First-principles data

At the r²SCAN+rVV10 shifted to the HSE06 gap level, Tl3Tb2BiSe6 (space group C2/m) (remark: 4f levels left out) shows a computed energy difference ΔE (absorption onset minus band gap) of 1.02 eV, an optical absorption edge at 10 μm⁻¹ (direct transitions only) of 2.56 eV, an α_direct at λ = 589 nm of 0.60 per μm and a theoretical maximum power conversion efficiency of a 0.5 μm thick solar cell from direct absorption of 8.9 %. According to r²SCAN+rVV10, Reuss's bound, as under hydrostatic pressure, titanite-type CaSi2O5 (space group No. 15) has a bulk modulus B0 of 178 GPa. Experiment gives it a bulk modulus of 178.2 GPa (single crystal, single-crystal X-ray diffraction to 5.9 GPa). At the vdW-DF-cx level, Sc2NbSiO7 (space group Cm) (remark: doubtful: it includes the strain energy of another functional's geometry) shows a formation energy of -3.1 eV/atom. At the DFT-HSE06 level, MoKCl6 (space group No. 15) shows a computed band gap of 1.4 eV. According to DFT-r2SCAN, LaYMgAg (space group F-43m) has a mean atomic volume of 28 Å³/atom. At the DFT-HSE06 level, Ca2LaAlN (space group P4/mmm) shows a computed band gap of 0.0 eV. At the HSE06+SOC level, holes in the valence band of zinc orthostannate (Zn2SnO4) (space group No. 65) shows a S at carrier concentration 1e+18 cm⁻³ and T = 300 K of 748 μV/K, a S at carrier concentration 1e+19 cm⁻³ and T = 300 K of 550 μV/K, a S at carrier concentration 1e+20 cm⁻³ and T = 300 K of 352 μV/K and a S at carrier concentration 1e+21 cm⁻³ and T = 300 K of 159 μV/K. According to DFT-r2SCAN, ZnRuSc2 (space group No. 225) has a ħω_p of 4.61 eV, a r.m.s. Fermi speed of 5.35 ×10⁵ m/s and a ρ0λ product of 12.9 ×10⁻¹⁶ Ω m². At the r²SCAN with the gap of HSE06, with independent particles level, olivine-type ScLiGeO4 shows a maximum principal long-wavelength index of refraction of 1.82 and a WDD single-effective-oscillator energy Eo of 10.6 eV. At the DFT-r2SCAN level, PtSr2O4 (space group No. 61) shows a theoretical density of 7.33 g cm⁻³, a decomposition energy ΔEd (compound minus competing phases) of 12 meV per atom and a crystal binding energy relative to isolated atoms of 5.06 eV/atom. According to r²SCAN+rVV10, breyite (calcium metasilicate) (space group No. 2) has a theoretical density of 3.12 g cm⁻³, a decomposition energy ΔEd (compound minus competing phases) of 8 meV per atom and a crystal binding energy relative to isolated atoms of 6.43 eV/atom. In the lab, it shows a density of 2.92 g/cm³ (wollastonite (triclinic), 293 K). At the r²SCAN+rVV10 with HSE06 band edges level, a vacant cesium site (Va_Cs) in AgCsO (space group No. 139) (growth conditions giving the lowest defect formation energy) (remark: further charges may be stable) shows a ΔHf (EF = E_VBM + Eg/2) of 1.46 eV. At the r²SCAN+U level, GaCrMoO6 (space group P42nm) shows a Néel temperature of 17 K, a T_ord (mean field) of 21 K, a TCW of -13 K, a width of the magnon spectrum of 4.1 meV and a maximum magnon propagation speed of 1.5 km/s. At the r²SCAN+SOC level, negative charge carriers (e⁻) in CsSb2S4 (space group No. 2) shows a maximum PF/τ at room temperature of 6.1 ×10¹⁰ W/(m K² s), a maximum PF/τ at 600 K of 14 ×10¹⁰ W/(m K² s) and a maximum PF/τ at 900 K of 20 ×10¹⁰ W/(m K² s). According to r²SCAN+rVV10 shifted to the HSE06 gap, C12H18BBrN3P (space group No. 2) has an optical absorption edge at 1 μm⁻¹ (direct transitions only) of 4.34 eV, a computed energy difference ΔE (absorption onset minus band gap) of 0.02 eV, an optical absorption edge at 10 μm⁻¹ (direct transitions only) of 4.34 eV, an α_direct at λ = 589 nm of 0.00 per μm and a theoretical maximum power conversion efficiency of a 0.5 μm thick solar cell from direct absorption of 0.0 %. According to DFT-r2SCAN, Ba2AgGa (space group P21/m) has an average atomic basin volume of barium from Bader analysis of 34.1 Å^3, an average atomic basin volume of silver from Bader analysis of 36.3 Å^3 and an average atomic basin volume of gallium from Bader analysis of 38.0 Å^3. According to r²SCAN+rVV10, NH4Mo3S6·NH3 (space group No. 1) has a computed direct band gap of 0.29 eV. At the DFT-r2SCAN level, Mo2VS4 (space group No. 15) shows a shear modulus of 70.4 GPa, a Young modulus of 172 GPa, a negative ratio of transverse to axial strain of 0.22, a theoretical density of 5.31 g cm⁻³, a hydrostatic bulk modulus of 100 GPa and a universal anisotropic index of 0.23. At the r²SCAN+rVV10 level, a film of LaCrO3(100) on LaRhO3(100) shows a work per unit area to separate the interface into two free surfaces of 3.55 J m⁻², a shortest interatomic distance across the interface of 1.98 angstrom and an interface dipole Δ of 0.195 eV. According to DFT-r2SCAN, Zr30BeIn4CBi18 (space group No. 162) has a shear modulus of 55 GPa and a Young modulus of 140 GPa. At the DFT-r2SCAN level, the (012) surface of HfRhGe (space group Pnma) shows an E_vac − EF of 4.0 eV. According to DFT-r2SCAN, AlAu2MgCa (space group No. 119) has a density of states at the Fermi level with spin-orbit coupling of 0.48 per eV per atom. At the DFT-HSE06 level, ZrBa4N4 (001) (space group No. 2) (top layer Ba, then BaN2, from the bulk band edges) (remark: The ionisation energy lies outside the usual range, so it may be wrong) shows a conduction band minimum below the vacuum level of -0.6 eV. At the r²SCAN+SOC level, CuLaBaS3 (space group No. 62) (remark: The undoped crystal's own electrons and holes change the coefficient by 10 μV/K or more up to 10¹⁸ per cm³ at 900 K, and the second set's often at heavier doping and lower temperature too. Those values hang on the gap, and on giving electrons and holes the same relaxation time. r2SCAN usually makes a gap too narrow) shows a σa/τ (undoped, 900 K) of 0.0026 ×10¹⁸ per Ω m s, an undoped electrical conductivity over relaxation time along the b axis at 900 K of 0.0055 ×10¹⁸ per Ω m s and an intrinsic σ/τ along c at 900 K of 0.0020 ×10¹⁸ per Ω m s.